Calculated properties

r2SCAN predicts that triclinic ordered Ga₀.₈₁₂₅Al₀.₁₈₇₅ (#1) has an average volume per atom of 17.8 Å^3/atom.

r2SCAN predicts that orthorhombic strontium gallium silicide (Sr₄GaSi₃) (#25) has an average volume per atom of 28.6 Å^3/atom.

When SnSe (Fm-3m) is measured, the volume is 27.27 Å³/atom (diffraction). PBEsol predicts that hexagonal tin monoselenide (SnSe) (#194) has an average volume per atom of 26.5 Å^3/atom.

r2SCAN+rVV10 predicts that monoclinic Ba₆AuP₂N (#14) has an average volume per atom of 34.0 Å^3/atom.

Measurements on PtSi (Pnma) find a volume of 14.79 Å³/atom (diffraction). LDA gives orthorhombic PtSi (Pnma) an average volume per atom of 14.7 Å^3/atom.

r2SCAN predicts that monoclinic copper telluride (Cu₃Te₄) (#12) has an average volume per atom of 25.8 Å^3/atom.

PET-OMat-S (machine-learned potential) predicts that orthorhombic zirconium mercury nitride (Zr₂HgN) (#63) has an average volume per atom of 17.1 Å^3/atom.

MACE-MPA-0 (machine-learned potential) predicts that orthorhombic Y₄Co₃Zn intermetallic (#25) ((010) plane strained biaxially by +0.5%) has an average volume per atom of 21.2 Å^3/atom.

r2SCAN gives Sc2(SO3)3 (P63/m) an average volume per atom of 15.3 Å^3/atom.

r2SCAN+U+rVV10 gives cubic cesium strontium vanadium chloride (Cs₂SrVCl₆) (#225) an average volume per atom of 29.8 Å^3/atom.

r2SCAN gives tetragonal PdCuAgAu intermetallic (#99) an average volume per atom of 15.3 Å^3/atom.

r2SCAN gives KNi2P2 (C2/m) an average volume per atom of 18.9 Å^3/atom.

r2SCAN gives Ge3(PO4)F3 (R3) an average volume per atom of 16.1 Å^3/atom.

r2SCAN predicts that tetragonal lanthanum yttrium nickel arsenide (LaYNi₄As₄) (#123) has an average volume per atom of 16.7 Å^3/atom.

HSE06+D3 predicts that SiI3At (Pmn21) (at 4 GPa) has an average volume per atom of 34.6 Å^3/atom.

r2SCAN+rVV10 gives a randomly substituted solid solution of Ge₀.₉₃₈Ag₀.₀₆₂S (#62) an average volume per atom of 20.9 Å^3/atom.